DFT-r2SCAN run on Cu2WV (space group Ibam, #72) finished: density = 11.46 g/cm³, energy above competing phases = 26 meV/atom, cohesive energy = 5.12 eV/atom, states at Fermi level = 0.43 per eV per atom
r2SCAN+rVV10 run on Sn3SbAs2 (space group Fmm2, #42) finished: elastic constant (C11) = 152 GPa, elastic constant (C12) = 35.8 GPa, elastic constant (C13) = 24.6 GPa, elastic constant (C22) = 156 GPa, elastic constant (C23) = 27.2 GPa, elastic constant (C33) = 65.3 GPa
DFT-r2SCAN run on Na2CuP (space group Cmcm) finished: bulk modulus = 38 GPa
DFT-r2SCAN run on amorphous HfSiO4, interstitial Ni, mean over sites, Fermi level at the valence band's top, against fcc Ni (remark: the same calculation in HSE06 failed its lab check; a learned potential made the glass) finished: formation energy (charge +3) = -2.79 eV, formation energy (charge +2) = -3.25 eV, formation energy (charge +1) = -1.09 eV, formation energy (charge 0) = 2.24 eV
DFT-HSE06 run on Na2TlCeI6 (space group R3) finished: sizes of the largest moments within atomic spheres (Ce) = 1.01 μB
HSE06 + SOC run on SnBi4S7 (space group P-3m1, #164) finished: undoped Seebeck coefficient (300 K) = -513 μV/K, undoped Seebeck coefficient (600 K) = -278 μV/K, undoped Seebeck coefficient (900 K) = -199 μV/K
DFT-r2SCAN run on (101) K2PO3F surface (space group Pnma, #62), F termination above F finished: calculated gap at face = 4.34 eV
DFT-r2SCAN run on La2GeSi (space group Amm2, #38) finished: resistivity times mean free path along worst axis = 26.7 ×10⁻¹⁶ Ω m²
DFT-r2SCAN run on Al2InRhSc3Ge2 (space group Amm2, #38) finished: electrons per atom (filled shells, In 5p) = 2.3, band centre from the Fermi level (filled shells, In 5p) = -3.85 eV, electrons per atom (filled shells, Al 3p) = 2.2, band centre from the Fermi level (filled shells, Al 3p) = -3.99 eV, electrons per atom (filled shells, Ge 4s) = 1.3, band centre from the Fermi level (filled shells, Ge 4s) = -9.47 eV
DFT-r2SCAN run on In2Cu3Ag (space group P3m1, #156) finished: resistivity times mean free path, ρλ (along c) = 9.644 10⁻¹⁶ Ω m²
LAK run on AlAgSiTe4 (space group I-4, #82), [001] axis strained uniaxially by +2.4% finished: energy relative to the unstrained cell = 1.575 meV/atom, uniaxial stress, positive in tension = 0.663 GPa
DFT-r2SCAN run on Zn3Rh2Ba2 (space group C2/m, #12) finished: plasma frequency = 3.26 eV, rms Fermi velocity = 4.25 ×10⁵ m/s, resistivity times mean free path = 21.1 ×10⁻¹⁶ Ω m², lowest plasma frequency = 2.48 eV, highest plasma frequency = 3.87 eV, resistivity times mean free path along best axis = 16.4 ×10⁻¹⁶ Ω m²
DFT-r2SCAN run on YMg2Au4Sn (space group R-3m) finished: interband ε2 (3 eV) = 11, interband ε2 (5 eV) = 4.4
DFT-r2SCAN run on (101) Sc6C2Bi3 surface (space group I4/mmm, #139), 4.3 Å thick finished: calculated band gap = 0.00 eV
DFT-r2SCAN run on GaZn5Ti4 (space group C2/m, #12) finished: log moment slope with log volume = 1.21, hydrostatic bulk modulus = 112 GPa
r2SCAN+rVV10 run on NiSb2Te5 (space group P-3m1) finished: density = 6.82 g/cm³, energy above competing phases = 48 meV/atom, cohesive energy = 3.00 eV/atom, states at Fermi level = 0.22 per eV per atom
DFT-r2SCAN run on NiLiO2 (space group C2/m, #12) finished: formation energy = -1.54 eV/atom [measured: NiLiO2 (R-3m): formation enthalpy = -1.537 eV/atom (powder, 298 K, high-temperature oxide melt drop solution calorimetry)]
r2SCAN+U run on green phase CuLu2BaO5 finished: Neel temperature = 18 K, mean field temperature = 34 K, Curie Weiss temperature = -35 K, magnon bandwidth = 19 meV, fastest magnon speed = 15 km/s
r2SCAN with HSE06 band edges run on CaSi on GaAs(110) (remark: this method failed a lab check: a barrier's change between two contacts on one III–V crystal; this method failed a lab check: a barrier's change between two nitrides or other such compounds on Si or Ge) finished: electron barrier = 0.09 eV, hole barrier = 1.14 eV
DFT-r2SCAN run on RhPuAsH (space group P4/nmm, #129) finished: states at Fermi level with spin-orbit coupling = 0.63 per eV per atom
DFT-r2SCAN run on Heusler InPd2Mg finished: bulk modulus = 123 GPa
DFT-HSE06 run on BN (space group F-43m) finished: calculated band gap = 5.79 eV [measured: band gap = 6.36 eV (cubic, indirect)]
DFT-r2SCAN run on NiCuAu (space group C2/m) finished: states at Fermi level with spin-orbit coupling = 0.48 per eV per atom
MS1 run on TaCa5N4F2 (space group Amm2, #38) (remark: doubtful: a missing or small moment may come from starting with too little spin, or none) finished: density of states within about 0.4 eV of the Fermi level = 0.195 states/eV per atom